Computed values

- monoclinic sodium carbodiimide (Na2CN2) (C2/m, #12): DFT-r2SCAN K0 48 GPa
- KSnSb (P63mc): r2SCAN+rVV10 shifted to the HSE06 gap index of refraction at 589 nm for light polarized perpendicular to the c-axis 4.83, refractive index along the c axis at 589 nm 3.41
- tetragonal CsK4CuO2Se (P4/mmm, #123): MACE-MPA-0 (machine-learned potential) cell volume per atom 30 Å3/atom
- PbSb2O6-type SrSb2O6 (P-31m): DFT-HSE06 calculated smallest direct band-gap energy Eg,dir 5.06 eV, calculated band gap with SOC 4.83 eV; vs experiment: band gap 5.0 eV (powder, optical)
- hexagonal ordered Hf0.5Ti0.5B2 (P6/mmm, #191): PBEsol+SOC resistivity ρ at 300 K 6 μΩ-cm
- orthorhombic Bi2TeO6 (Cmce, #64), n-type carriers: HSE06+SOC maximum PF/τ at 600 K with a Seebeck coefficient of at least 100 μV/K in magnitude 7.0 ×10¹⁰ W/(m K² s), maximum PF/τ at 900 K with a Seebeck coefficient of at least 100 μV/K in magnitude 13 ×10¹⁰ W/(m K² s)
- NiRh4In5 (P4/mmm): DFT-r2SCAN K0 164 GPa
- monoclinic yttrium sulfofluoride (YSF) (C2/m, #12): DFT-r2SCAN zz component of the F electric-field-gradient tensor in its principal axis system -4.65 ×10²¹ V/m², quadrupole asymmetry parameter for fluorine 0.12
- rhombohedral CsAu2RhCl6 (R-3, #148), pressure: 6 GPa: SevenNet-0 (machine-learned potential) frequency of the lowest Γ-point optical mode (negative values denote imaginary frequencies) -28.88 cm^-1
- tetragonal LaScRu (P4/nmm, #129): DFT-r2SCAN cell volume per atom 23 Å3/atom
- trigonal Sr2Ag2PBi (P3m1, #156): DFT-PBEsol ΔEf -0.6 eV/atom
- orthorhombic SrCeScO4 (Cmc21, #36): r2SCAN+U Sc NQCC (absolute value) 19.5 MHz, highest NQR transition frequency for Sc 4.04 MHz
- tetragonal CoNi4Al5 (P4/mmm, #123): DFT-r2SCAN Co 3d partial density of states at the Fermi level per eV per Co atom 0.51, Ni 3d partial density of states at the Fermi level per eV per Ni atom 0.44, Al 3p partial density of states at the Fermi level per eV per Al atom 0.21
- tetragonal CuAuF4 (I4/mcm, #140): DFT-r2SCAN ε″ (interband, 3 eV) 0.39, ε″ (interband, 5 eV) 2.1
- orthorhombic Tb2Co2GeC (Immm, #71): DFT-r2SCAN cell volume per atom 17 Å3/atom
- Sc2CoGa8 (P4/mmm), (101) surface, no spin: DFT-r2SCAN specific surface energy 1.2 J/m2
- Li2ZnSiO4 (Pmn21): r2SCAN+U K0 103 GPa
- trigonal Sc3Pd2Cu (P-3m1, #164), with the lattice vectors of Sc3Au2Cu: DFT-r2SCAN DOS within ~0.4 eV of EF 0.692 states/eV per atom, isotropic shear modulus μ (Hill approximation) 32.90 GPa, isotropic Young's modulus in the Voigt–Reuss–Hill (VRH) scheme 87.59 GPa, single-crystal elastic constant C11 132.0 GPa, single-crystal elastic constant C12 65.33 GPa, single-crystal elastic constant C13 62.84 GPa
- orthorhombic NbPTe (Immm, #71): r2SCAN+rVV10 ΔEf -0.6 eV/atom
- monoclinic Sn(NH2)2F2 (C2/m, #12): r2SCAN+rVV10 (remark: without LO-TO splitting) maximum zone-center phonon frequency (no LO-TO splitting) 3488 cm^-1
- cubic Ti3Ta3N (Fd-3m, #227): DFT-r2SCAN CIE 1976 lightness 81, a* 0.00, CIE b* 1, CIE 1976 a,b chroma 1
- TaFe2Ru (P4mm): r2SCAN+SOC magnetocrystalline anisotropy K -1.69 MJ/m³, magnetocrystalline anisotropy energy -0.29 meV per magnetic atom, spin contribution to the magnetization 1.05 T
- CsCl-type lead monoselenide: r2SCAN+rVV10 average volume of lead atoms by Bader partitioning 24.0 Å3, average volume of selenium atoms by Bader partitioning 28.3 Å3
- Gd5Sc3O12 (P-1): DFT-r2SCAN ΔEf -3.7 eV/atom
- F-43m AlP(100) on F-43m GaP(100), fit 2: r2SCAN+rVV10 with HSE06 band edges barrier height for holes going from AlP to GaP -0.67 eV; vs experiment: the interface of AlP with GaP (zincblende): valence band offset 0.55 eV (GaP's edge is the higher)
- tetragonal Cu2PSe4 (I-42m, #121): DFT-r2SCAN ωp 2.4 eV, ⟨v_F²⟩^(1/2) 0.21 ×10⁶ m/s, logarithmic average phonon frequency ω_log 12 meV, α²F(ω)/ω-weighted RMS phonon energy 20 meV, Eliashberg function moment 2∫ω α²F(ω) dω 210 meV², energy below which phonons contribute 50% of the EPC constant λ 10 meV
- melt-quenched amorphous ZrSiO4, N(i), arithmetic mean over sites: DFT-HSE06 (remark: this method missed its lab check; a learned potential made the glass) Et − EV, vertical transition -3 → -2 1.67 eV, vertical charge transition level below the CBM, charge -3 to -2 3.90 eV
- α-quartz germanium(IV) oxide (P3121, #152), N(O)–Si(Ge) pair: DFT-HSE06 (remark: the host may rearrange around N_O–Si_Ge(+2)) total magnetic moment in charge state +2 1 μB
- monoclinic Ni2Cu2AuZn2 (C2/m, #12): DFT-r2SCAN per-atom electron population of the occupied Zn(3d) states 10, normalized first moment of the occupied Zn 3d projected density of states about EF -7.62 eV
- orthorhombic FrCuUS3 (Cmcm, #63): DFT-HSE06 calculated Eg 2.2 eV
- cubic Sc2RuIn (Fm-3m, #225): r2SCAN, from the Fermi surface mean free-carrier plasma frequency ωpl 4.50 eV
- ThRu4P12 (Im-3), electrons: r2SCAN+SOC (remark: The undoped crystal's own electrons and holes change the coefficient by 10 μV/K or more up to 10¹⁹ per cm³ at 300 K, up to 10²⁰ at 600 K and up to 10²⁰ at 900 K, and the second set's often at heavier doping and lower temperature too. Those values, of which some even have their sign reversed, hang on the gap, and on giving electrons and holes the same relaxation time. r2SCAN usually makes a gap too narrow. HSE06 gives these bands a gap of 0.37 eV) maximum power factor divided by relaxation time at 300 K 41 ×10¹⁰ W/(m K² s), maximum power factor divided by relaxation time at 600 K 61 ×10¹⁰ W/(m K² s), maximum power factor divided by relaxation time at 900 K 73 ×10¹⁰ W/(m K² s)